Computed values

Si2H4O2SSe (Pc, #7); HSE06+D3; lattice parameter a 5.626 Å; b 6.282 Å; unit-cell edge length c 8.664 Å; mass per unit volume 2.305 g/cm^3; mean NN distance 1.585 Å; conventional-cell β 107.0 degrees
Ga5N3As2 (R3m, #160), at 2.5 GPa; DFT-r2SCAN; lattice parameter a 3.471 Å; unit-cell edge length c 43.52 Å; mass per unit volume 5.929 g/cm^3; mean NN distance 2.058 Å; min. Ga–1NN distance 1.922 Å; longest center-to-vertex distance in the Ga coordination polyhedron 2.367 Å
GeBiTe2Se (C2); r²SCAN+D3(BJ); lattice parameter a 7.210 Å; b 12.38 Å; unit-cell edge length c 7.240 Å; mass per unit volume 6.327 g/cm^3; mean NN distance 2.584 Å; conventional-cell β 90.21 degrees
Ti3Si4C7 (R3m, #160); DFT-r2SCAN; lattice parameter a 3.165 Å; unit-cell edge length c 55.66 Å; mass per unit volume 3.507 g/cm^3; mean NN distance 1.927 Å; min. Si–1NN distance 1.883 Å; longest center-to-vertex distance in the Si coordination polyhedron 1.927 Å
Ga3AlP3As (Pm, #6); DFT-r2SCAN; lattice parameter a 6.400 Å; b 3.886 Å; unit-cell edge length c 6.725 Å; mass per unit volume 4.011 g/cm^3; mean NN distance 2.371 Å; conventional-cell β 90.01 degrees
RhBr3 (rhodium bromide) (C2/m, #12); HSE06+D3; lattice parameter a 6.303 Å; b 10.93 Å; unit-cell edge length c 6.521 Å; mass per unit volume 5.313 g/cm^3; mean NN distance 2.473 Å; conventional-cell β 107.5 degrees; vs lab value: a = 6.27, b = 10.85, c = 6.35 Å (cell quoted from ICSD 28245, on the paper's own axes), density = 5.56 g/cm³ (monoclinic)
C54-titanium disilicide; PBE0; lattice parameter a 4.769 Å; b 8.212 Å; unit-cell edge length c 8.464 Å; vs lab value: a = 4.8, b = 8.27, c = 8.55 Å (quoted from Rosenkranz and Frommeyer, on the paper's own axes)
Rh2VSn (I4/mmm); r²SCAN0; lattice parameter a 4.185 Å; unit-cell edge length c 6.885 Å; vs lab value: a = 4.062, c = 7.291 Å (diffraction)
Cs2CuAuCl6 (I4/mmm, #139); DFT-HSE06; lattice parameter a 7.440 Å; unit-cell edge length c 11.06 Å; mass per unit volume 4.010 g/cm^3; mean NN distance 2.552 Å; average distance between Cs and its 12 nearest neighbours 3.810 Å
orthorhombic cobalt monophosphide; r²SCAN0; lattice parameter a 5.031 Å; b 3.228 Å; unit-cell edge length c 5.655 Å; vs lab value: a = 5.08, b = 3.28, c = 5.59 Å (powder X-ray diffraction, on the paper's own axes)
KSbSe2 (P-1, #2); HSE06+D3; lattice parameter a 6.286 Å; b 6.295 Å; unit-cell edge length c 12.227 Å; α 99.65 degrees; crystallographic angle β 99.00 degrees; angle between the a and b axes 103.14 degrees
tetragonal barium dicarbide (I4/mmm, #139); r²SCAN+D3; lattice parameter a 4.356 Å; unit-cell edge length c 7.225 Å; vs lab value: a = 4.39, c = 7.05 Å
WAl12 (Im-3), Sb substituting for W, 1 in 4; DFT-r2SCAN; lattice parameter a 7.588 Å; average distance from the dopant site to its 12 nearest neighbors 2.935 Å; relative change in mean atomic volume 1.946 %
alpha-manganous sulfate; DFT-r2SCAN; lattice parameter a 5.280 Å; b 8.055 Å; unit-cell edge length c 6.800 Å; vs lab value: a = 5.267, b = 8.046, c = 6.848 Å (diffraction, on the paper's own axes)
Tl2O3 (dithallium trioxide) (Ia-3, #206); rVV10; lattice parameter a 10.811 Å; vs lab value: a = 10.59 Å (D5_3 (bixbyite type), diffraction)
Ga4AlAs2Sb3 (Imm2), -1% biaxial strain in the (100) plane; DFT-HSE06; lattice parameter a 4.238 Å; b 20.82 Å; unit-cell edge length c 5.894 Å; mass per unit volume 5.242 g/cm^3; mean NN distance 2.513 Å; min. As–1NN distance 2.447 Å
K2CuNbS4 (Fddd, #70); optB86b-vdW; lattice parameter a 5.537 Å; b 12.941 Å; unit-cell edge length c 22.841 Å; vs lab value: a = 5.585, b = 13.132, c = 23.126 Å (diffraction, on the paper's own axes)
Ba2GaSe4 (P2_1/c, #14); DFT-PBE; lattice parameter a 13.361 Å; b 6.518 Å; unit-cell edge length c 21.007 Å; crystallographic angle β 104.31 degrees; vs lab value: a = 13.239, b = 6.431, c = 20.643 Å (single crystal, single-crystal X-ray diffraction, on the paper's own axes)